* monoclinic HfCaGeO5 [C2/c]: a hybrid's calculation of manganese's light (HSE06 ΔSCF on r²SCAN+U's structure, scaled to measurement) energy of Mn²⁺'s emission 2.02 eV
* hexagonal Co2TaGa intermetallic [P63/mmc]: r2SCAN meta-GGA electrons per atom (filled shells, Ga 4p) 2.6, band centre from the Fermi level (filled shells, Ga 4p) -3.52 eV
* orthorhombic GaCuTeSe [I212121]: r²SCAN+rVV10 elongation of the equilibrium shape 1.11, flatness of the equilibrium shape 1.04, share of the equilibrium shape on its main form of face 30 %, mean surface energy of the equilibrium shape 0.53 J/m², formation energy of a 5 nm particle -0.313 eV per atom, sphericity of the equilibrium shape 0.93
* trigonal Pd7Pt2 intermetallic [P-31m]: r2SCAN meta-GGA calculated band gap with spin-orbit coupling 0.00 eV
* zinc-blende Si0.5Ge0.5, complex formed by O in an interstitial position and a P-for-Ge substitution (O(i)–P(Ge)), chemically ordered alloy: HSE06 hybrid DFT (remark: shallow levels aren't counted) highest stable charge 1 e, lowest stable charge -1 e
* hexagonal lithium beryllium arsenide (LiBeAs) [P63mc]: DD-RSH-CAM calculated smallest direct gap 2.409 eV
* tetragonal zirconium niobium oxide (ZrNbO4) [I41md], (110)-oriented surface, d_slab = 4.8 Å: PBEsol+DMFT largest lasting moment of a d shell in the paramagnet 0.565 μB, largest instantaneous moment of a d shell 1.474 μB, mass enhancement of the quasiparticles 2.357
* trigonal tantalum nitride (Ta2N) [P-31m], (10-10)-oriented surface, Ta2N termination above Ta2N: r2SCAN meta-GGA mean surface energy 3.06 J/m², mean tensile surface stress averaged over directions 0.7 N/m
* monoclinic ordered CaTe0.5Se0.25S0.25 [P2/m], electrons in the conduction band: r²SCAN with spin–orbit coupling Seebeck coefficient at 900 K (doping 1e+18 per cm³) -639 μV/K, Seebeck coefficient at 900 K (doping 1e+19 per cm³) -441 μV/K, Seebeck coefficient at 900 K (doping 1e+20 per cm³) -248 μV/K, Seebeck coefficient at 900 K (doping 1e+21 per cm³) -90 μV/K
* rhombohedral platinum copper germanide (Pt2Cu2Ge) [R-3m]: r2SCAN meta-GGA elastic constant (C11) 314 GPa, elastic constant (C12) 171 GPa, elastic constant (C13) 146 GPa, elastic constant (C33) 224 GPa, elastic constant (C44) 58.0 GPa, elastic constant (C14) -34.4 GPa
* YNb2Al4 [I4/mmm]: DFT (PBEsol) (remark: without LO-TO splitting) top optical phonon 382 cm⁻¹
* kesterite-type ZnCu2GeTe4, Zr-for-Zn substitution (Zr(Zn)), substitution level 1/4: r2SCAN meta-GGA substitution energy 0.19 eV
* orthorhombic yttrium scandium selenide (YSc4Se6) [Cmcm]: r2SCAN meta-GGA states at the Fermi level per eV per atom of its element (Y 4d) 0.19, states at the Fermi level per eV per atom of its element (Sc 3d) 0.88, states at the Fermi level per eV per atom of its element (Se 4p) 0.048
* LiNi3CoO8 [R-3m], temperature: 300: Boltzmann equation in PET-MAD, on a structure that the potential relaxed and DFT didn't mean lattice thermal conductivity at 300 K by the Boltzmann equation in a learned potential 24.37 W/(m K), lattice thermal conductivity in its best direction at 300 K by the Boltzmann equation in a learned potential 36.26 W/(m K), lattice thermal conductivity in its worst direction at 300 K by the Boltzmann equation in a learned potential 0.60 W/(m K), ratio of the best direction's lattice thermal conductivity to the worst's at 300 K by the Boltzmann equation in a learned potential 60.30, mean lattice thermal conductivity with one isotope of each element at 300 K by the Boltzmann equation in a learned potential 24.90 W/(m K), mean width of the phonons, as a share of their frequency, at 300 K by the Boltzmann equation in a learned potential 2.03 %
* rhombohedral gallium rhodium fluoride (GaRhF6) [R-3]: r2SCAN meta-GGA bulk modulus 54 GPa
* CaTeO4 [Pbcn], N substituting for O (next to 2 Te), 1 in 32: mBEEF (remark: doubtful: it includes the strain energy of another functional's geometry) substitution energy 4.58 eV